Simulation summary

According to r2SCAN+U, CoGa2TeO6 in C2/c has a zz component of the Co electric-field-gradient tensor in its principal axis system of -11.0 ×10²¹ V/m², a quadrupole asymmetry parameter for cobalt of 0.36, an abs(CQ) for Co of 112 MHz, a highest nuclear quadrupole resonance frequency of cobalt of 23.7 MHz, a zz component of the Ga electric-field-gradient tensor in its principal axis system of 4.47 ×10²¹ V/m² and a quadrupole asymmetry parameter for gallium of 0.87.
According to HSE06, Li7NbN4 in P42/nmc has a computed smallest direct gap of 3.97 eV and a computed Eg^SOC of 3.97 eV.
According to r2SCAN, UNiCu4 in F-43m has a formation enthalpy of 0.08 eV/atom.
At the PBEsol+D3(BJ) level, the (100) surface of Cs2CaCl2I2 in I4/mmm (5.4 Å film) shows a surface ionisation energy of 5.39 eV.
According to r2SCAN, B migration by the vacancy mechanism in SiC (4H, on Si's site, paired with a vacancy of Si, charge 0, unpaired electrons: 1) (remark: this method missed its lab check) has a ΔEm for migration in the (0 0 1) plane of 6.41 eV.
At the strained cells' levels (r2SCAN, without spin-orbit coupling) level, ZnSnTe2 in R3m (temperature: 600, bands: hse06, carriers: holes, doping: 19) shows a hole deformation potential Ξh of 3.2 eV.
At the OFR2 level, Pb4CdTe5 in Immm (remark: doubtful: it includes the strain energy of another functional's geometry) shows a formation enthalpy of -0.43 eV/atom.
At the PBEsol level, Cs2LaRuO6 in Fm-3m shows a wavenumber of the lowest-lying optical phonon at the Brillouin zone centre (negative if imaginary) of 93.61 cm⁻¹.
According to r2SCAN with HSE06 band edges, Mg(i) in Mg2ZnP2 in P3m1 (remark: further charges may be stable) has an ε(+/0) − Ev of 1.46 eV and an Ec − ε(+/0) of 0.19 eV.
According to r2SCAN+rVV10, Al4SnSb2Te in I-42m has a shear elastic modulus of 29 GPa and a Young's modulus of 74 GPa.
According to r2SCAN+SOC, TiPt5 in Cmmm has an average volume per atom of 15.1 Å³ per atom.
At the WC level, CaLaSe2 in P4/mmm shows a near-Fermi-level density of states (DOS, window half-width ≈ 0.4 eV) of 0.362 states/eV per atom.
At the HSE06 level, Pb substituting for Si in La2AlSi in Pmc21 (1 in 8) shows an energy of substitution of 0.30 eV.
According to r2SCAN + SOC, TiCoNiPt in Pmmm has a Pt orbital moment for magnetization along the b axis of 0.026 μB.
According to r2SCAN, Li7TaO6 in P1 has a formation enthalpy of -2.40 eV/atom.
At the PBE0 level, W(Hf)–Y(Hf) in ordered Hf0.5Zr0.5O2 in Pc (ordered alloy structure) shows a pair binding energy ((W(Hf)-Y(Hf))^+ from W(Hf)^2+ + Y(Hf)^-, isolated defects minus complex) of 0.44 eV, a pair binding energy ((W(Hf)-Y(Hf))^0 from W(Hf)^+ + Y(Hf)^-, isolated defects minus complex) of 0.25 eV, a pair binding energy ((W(Hf)-Y(Hf))^- from W(Hf)^0 + Y(Hf)^-, isolated defects minus complex) of 0.01 eV and a pair binding energy ((W(Hf)-Y(Hf))^2- from W(Hf)^- + Y(Hf)^-, isolated defects minus complex) of -0.09 eV.
According to r2SCAN, ordered Sr0.5Ca0.5PdGa2 in Amm2 has a mean Bader charge on strontium atoms of 1.35 e, a mean Bader charge on calcium atoms of 1.40 e, a mean Bader charge on palladium atoms of -1.11 e and a mean Bader charge on gallium atoms of -0.13 e.
At the r2SCAN level, TlAg2AsS4 in I222 shows a mean Bader charge on thallium atoms of 0.67 e, a mean Bader charge on silver atoms of 0.45 e, a mean Bader charge on arsenic atoms of 1.18 e and a mean Bader charge on sulfur atoms of -0.68 e.
Experiment gives NaBr (Fm-3m) a volume of 26.65 Å³/atom (305 K, diffraction). At the r2SCAN+rVV10 level, rock-salt NaBr in Fm-3m shows an average volume per atom of 25.6 Å³ per atom.
At the r2SCAN level, LiNiRhSb in P4/nmm (remark: the magnetic order is undecided) shows a net spin moment of 0.04 Bohr magnetons per atom.
According to LDA, a (11-20) slab of Ba2TlPCl2 in P-6m2 (slab thickness = 4.4 Å) has a surface electron affinity (EA) of 2.84 eV.
At the r2SCAN level, Sr2Fe2OS2F2 in I4/mmm (remark: without LO-TO splitting) shows a top zone-centre optical mode of 474 cm⁻¹.
At the LDA level, Sc5AlSb6 in R3 shows a near-Fermi-level density of states (DOS, window half-width ≈ 0.4 eV) of 0.322 states/eV per atom.
According to r2SCAN+D3(BJ)+SOC, the (010) surface of AgCuAu2Sn2 in Cmme (6.6 Å film) has a work function of 4.47 eV.